formula & space group & system & functional & remark & result & experimental value \\
\hline
Na$_2$CrF$_4$ & No. 123 & - & r²SCAN+U & - & net magnetization 0.00 μB per atom & - \\
HfVCrGa$_4$ & No. 119 & - & r2SCAN & - & maximum on-site magnetic moment 2.73 Bohr magnetons; magnetization 0.00 T; modulus of the electron spin polarization P(E$_F$) 0.0 % & - \\
LaTaO4 & Cmc21 & - & HSE06 & - & calculated bandgap 4.95 eV & - \\
La$_2$WO$_6$ & No. 13 & - & r2SCAN & without LO-TO splitting & highest-frequency Γ mode without LO–TO splitting 810 cm⁻¹ & - \\
LiPt$_2$Be & No. 166 & - & r2SCAN & - & calculated bandgap 0.00 eV & - \\
GaS & No. 166 & atomically thin sheet, thickness of 3 layers & SevenNet-l3i5+D3(BJ) (machine-learned potential) & - & cleaving energy 0.31 J/m² & - \\
ZnBeS$_2$ & No. 122 & - & r2SCAN & - & net magnetization 0.00 μB per atom & - \\
GaAl(BO3)2 & R32 & - & HSE06 & - & formation energy per atom -2.52 eV/atom & - \\
Rb$_7$CaLu$_6$F$_{27}$ & No. 44 & - & HSE06 & - & calculated E$_g$^dir 6.01 eV & - \\
Cd$_3$ZnS$_4$ & No. 115 & - & PBEsol & without LO-TO splitting & highest-frequency Γ mode without LO–TO splitting 303 cm⁻¹ & - \\
L10 PtZn & No. 123 & - & PBEsol & without LO-TO splitting & highest-frequency Γ mode without LO–TO splitting 206 cm⁻¹ & - \\
CsCaAs & No. 129 & - & HSE06 & - & calculated bandgap 2.29 eV & - \\
Y$_3$Os$_8$B$_6$ & No. 69 & - & PBE & - & net magnetization 0.00 μB per atom & - \\
SiAsBr & No. 11 & - & r²SCAN+rVV10 & without LO-TO splitting & highest-frequency Γ mode without LO–TO splitting 543 cm⁻¹ & - \\
Zr$_3$NbN$_4$ & No. 123 & - & PBEsol & - & density of states N(E) averaged over approximately E$_F$ ± 0.2 eV 0.351 states/eV per atom & - \\
InGaAlP3 & Cm & - & PBEsol & - & ε$_s$ 12.4 & - \\
KBaFe$_4$O$_8$ & No. 146 & - & r2SCAN & - & calculated bandgap 0.00 eV & - \\
WS2: monolayer WS2 with 3 W removed, structure eb7b40 & - & - & PBEsol & - & E − E$_{initial}$ 0.29 eV & - \\
antifluorite Mg$_2$Sn & - & pressure: 3 GPa & PBE+SOC & doubtful & density of states N(E) averaged over approximately E$_F$ ± 0.2 eV 0.080 states/eV per atom & - \\
NiCr2Se4 & C2/m & - & r²SCAN+rVV10 & - & cell volume per atom 18.4 Å3/atom & - \\
Ti$_6$OsSb & No. 200 & - & r2SCAN & the magnetic order is undecided & maximum on-site magnetic moment 0.06 Bohr magnetons; magnetization 0.04 T; modulus of the electron spin polarization P(E$_F$) 2 %; energy of the lowest non-ferromagnetic order relative to the ferromagnetic state 0.0 meV per magnetic atom & - \\
FrCsTe & P-62m & - & r²SCAN+rVV10, harmonic & - & r2SCAN frequency of the lowest optical mode at Γ (negative values denote imaginary frequencies) 28 cm⁻¹; r2SCAN frequency of the highest-lying Γ phonon before the LO-TO correction 94 cm⁻¹; lowest r2SCAN phonon frequency at zone-boundary points q = G/2 (negative if imaginary) 16 cm⁻¹; frequency of the most unstable phonon mode from r2SCAN (negative, or 0 if all modes are stable) 0 cm⁻¹; ω$_{max}$ (r2SCAN) 105 cm⁻¹; average phonon frequency (r2SCAN) 51 cm⁻¹ & - \\
γ-CuBr & - & - & PBE & - & mass density 5.08 g cm⁻³; energy relative to competing phases 11 meV per atom; E$_{coh}$ 2.69 eV/atom & density 5.1 g/cm³, cohesive energy 134.8 kcal/mol (298 K) \\
CdZnTe$_2$ & No. 115 & - & PBEsol & - & cell volume per atom 31.0 Å3/atom & - \\
Hg$_3$(SCN)Cl$_2$ & No. 139 & - & HSE06 & - & calculated bandgap 2.96 eV & - \\
LiCaF$_3$ & No. 221 & - & PET-MAD-S 1.6 (machine-learned potential) & - & lowest zone-center optical phonon frequency (negative if imaginary) 30.81 cm⁻¹ & - \\
ilmenite CdTiO$_3$ & - & - & LAK & - & calculated smallest direct gap 3.785 eV & CdTiO3 (R-3): band gap 3.98 eV (film, 125.07 nm, UV-Vis transmission) \\
YAg$_2$B$_2$C & No. 139 & - & r2SCAN & - & lowest zone-center optical phonon frequency (negative if imaginary) 56.04 cm⁻¹ & - \\
VCrH & P4/nmm & - & PBE & - & mass density 6.26 g cm⁻³; energy relative to competing phases 57 meV per atom; E$_{coh}$ 4.00 eV/atom; density of states at the Fermi level 0.51 per eV per atom & - \\
FeTi$_3$Te$_6$ & No. 162 & - & r2SCAN & - & maximum on-site magnetic moment 3.18 Bohr magnetons; magnetization 0.09 T; modulus of the electron spin polarization P(E$_F$) 80 %; energy of the lowest non-ferromagnetic order relative to the ferromagnetic state 13 meV per magnetic atom & - \\
Zr$_8$H$_9$ & No. 216 & - & r2SCAN & - & mass density 5.70 g cm⁻³; energy relative to competing phases 71 meV per atom; E$_{coh}$ 4.36 eV/atom; density of states at the Fermi level 0.56 per eV per atom & - \\
Nb4SnB2S & P-6m2 & - & PET-OMat, Reuss's bound at 300 K (on a structure that the potential relaxed and DFT didn't) & - & MLFF Reuss bound on the bulk modulus at room temperature 156 GPa & - \\